Calculated properties

| compound | space group | system | theory | remark | result | experimental value |
|---|---|---|---|---|---|---|
| Tl3TaSe4 | I-43m | - | LDA | - | computed direct gap E$_g$,dir 1.957 eV | - |
| As (arsenic) | P$\bar{3}$m1, No. 164 | 2D slab, thickness of 4 layers | HSE06+D3(BJ) | - | computed direct gap E$_g$,dir 1.572 eV | bulk As (black arsenic, Cmce): band gap 0.3 eV (direct, bulk) |
| RbI | F-43m | - | mTASK | - | computed direct gap E$_g$,dir 7.780 eV | RbI (NaCl structure, Fm-3m): band gap 6.15 eV |
| cristobalite-type aluminum phosphate | I$\bar{4}$, No. 82 | -2% (001) biaxial strain | r²SCAN | - | computed direct gap E$_g$,dir 6.585 eV | - |
| H$_2$Zn$_2$O$_3$ | P$\bar{3}$m1, No. 164 | - | GW (G0W0@r2SCAN) | - | computed direct gap E$_g$,dir 3.692 eV | - |
| InBr | Cmcm | on the lattice of InI | DD-RSH-CAM | - | computed direct gap E$_g$,dir 2.880 eV | unstrained InBr (Cmcm): smallest direct gap 2.33 eV (2 K, polarised reflection) |
| hexagonal InGaO$_3$ | P6$_3$/mmc, No. 194 | -0.8% (11$\bar{2}$0) biaxial strain | PBEsol | - | computed direct gap E$_g$,dir 1.806 eV | unstrained InGaO3 (β-Ga2O3 type, C2/m): band gap 3.3 eV (approximate) |
| SO3 | P21/c | +3% biaxial strain in the (001) plane | r2SCAN+D3(BJ) | - | computed direct gap E$_g$,dir 6.107 eV | - |
| Fr2SnI4 | I4/mmm | (001) surface, 9.6 Å film | HISS+SOC | - | computed direct gap E$_g$,dir 1.220 eV | - |
| zincblende indium phosphide | - | applied [110]–[001] shear of +1.2% | rMS-RPBEl | - | computed direct gap E$_g$,dir 0.764 eV | unstrained InP (sphalerite, F-43m): band gap 1.3 eV |
| H$_3$CdSBr$_3$ | P1, No. 1 | at the lattice parameters of H$_3$CdSI$_3$ | B1WC | - | computed direct gap E$_g$,dir 3.806 eV | - |
| Hf2Sn3S6Se4 | P3m1 | - | r2SCANh | - | computed direct gap E$_g$,dir 2.129 eV | - |
| ordered In$_{0.5}$Al$_{0.5}$N | P3m1, No. 156 | at 7.5 gigapascals | PBEsol | - | computed direct gap E$_g$,dir 1.035 eV | In0.5Al0.5N (alloy, wurtzite, P63mc): optical gap 2.56 eV (film, sputtered on sapphire, degenerate n-type 10^20-10^21 cm-3, Burstein-Moss shifted) |
| Zr$_3$S$_2$Se$_4$ | P$\bar{3}$m1, No. 164 | +1% (0001) biaxial strain | r2SCAN+D3(BJ) | - | computed direct gap E$_g$,dir 1.055 eV | - |
| ordered Cd$_{0.25}$Zn$_{0.75}$Se | Pm, No. 6 | - | PBEsol | - | computed direct gap E$_g$,dir 0.932 eV | Cd0.25Zn0.75Se (alloy, F-43m): band gap 2.46 eV (film, 15 K, photoluminescence) |
| Hg$_2$Cd$_4$SeTe$_5$ | P3m1, No. 156 | - | B3PW91 | - | computed direct gap E$_g$,dir 0.728 eV | - |
| RhAsP | P2$_1$/c, No. 14 | - | LDA | - | computed direct gap E$_g$,dir 0.537 eV | - |
| Al4AsSb3 | P-4m2 | -1% uniaxial strain along [100] | RS-DDH | - | computed direct gap E$_g$,dir 1.345 eV | - |
| RbIrS2 | R3m | on the lattice of CsIrS2 | DD-r2SCANH | - | computed direct gap E$_g$,dir 2.321 eV | - |
| Cd$_2$YSbO$_6$ | R3, No. 146 | at the lattice parameters of Cd$_2$YBiO$_6$ | QSGW | - | computed direct gap E$_g$,dir 4.192 eV | - |
| MoSi$_2$ (molybdenum disilicide) | P6$_4$22, No. 181 | at the lattice parameters of TaSi$_2$ | HSE06 | - | computed direct gap E$_g$,dir 0.891 eV; median optical transition energy 3.220 eV | - |
| In3AlAs2Sb2 | Cmm2 | +0.5% uniaxial strain along [010] | HSE06 | - | computed direct gap E$_g$,dir 0.502 eV; E(ε) − E(0) 0.180 meV per atom; uniaxial normal stress (compression negative) 0.384 GPa | - |
| C9H4IN3S2 | P21/c | - | rVV10 | doubtful: it relaxed to a cell whose proportions differ from the given one's by over 8% | computed direct gap E$_g$,dir 1.565 eV | - |
| C$_7$H$_4$Cl$_2$O | P2$_1$, No. 4 | -1.5% (001) biaxial strain | HISS | - | computed direct gap E$_g$,dir 4.197 eV | - |